First-principles data

| formula | space group | experimental value | functional | V/N [Å^3/atom] |
|---|---|---|---|---|
| intermetallic CsNa2YBi2 | P1 | - | DFT (r2SCAN) | 40 |
| MgV6O14(OH)2·2H2O | P1 | - | r²SCAN+U | 11 |
| NaVS2 (sodium vanadium sulfide) | R3m | volume = 16.98 Å³/atom (diffraction) | DFT (r2SCAN) | 18 |
| intermetallic Zr6MoRu5 | Cmmm | - | DFT (r2SCAN) | 17 |
| intermetallic Sc2Mn3Al | C2 | - | DFT (r2SCAN) | 18 |
| Ga2Al2N3P | Cmm2 | - | mBEEF | 13 |
| CaLa2CBi | P4/mmm | - | r²SCAN+rVV10 | 27 |
| intermetallic Nb2RuAu | P4/mmm | - | DFT (r2SCAN) | 17 |
| intermetallic Sc7Ta2Al7 | Fmm2 | - | DFT (r2SCAN) | 19 |
| Ni2V4O9 (nickel vanadium oxide) | Cc | - | hybrid DFT (HSE06) | 10 |
| SnPbS4 (tin lead sulfide) | I422 | - | DFT (r2SCAN) | 23 |
| RuIr5B4 (ruthenium iridium boride) | C2/m | - | DFT (r2SCAN) | 12 |
| TeSe5 | C2 | - | r²SCAN+rVV10 | 28 |
| Ba4Pd4Li3CuZn4 | R3m | - | DFT-PBEsol | 23 |
| ordered SnS0.25Se0.25Te0.5 | Cmmm | - | DFT-PBEsol | 28 |
| BeAg2SnS4 (beryllium silver tin sulfide) | I-4 | - | DFT-PBEsol | 21 |
| SrZnB2O5 | C2 | - | r²SCANh | 12 |
| intermetallic HfAgZn | P-6m2 | - | DFT (r2SCAN) | 17 |
| Pt2CuSi | P4/mmm | - | DFT (r2SCAN) | 14 |
| intermetallic LuAu2 | I4/mmm | - | OFR2 | 19 |
| KLi2AcAs2 (potassium lithium actinium arsenide) | C2/m | - | hybrid DFT (HSE06) | 26 |
| AuHgF5 | C2/m | - | DFT-PBEsol | 17 |
| FeSi2 (iron silicide) | Cmce | volume = 12.54 Å³/atom (diffraction) | DFT (r2SCAN) | 12 |
| IrPdAl4 | C2/m | - | DFT (r2SCAN) | 14 |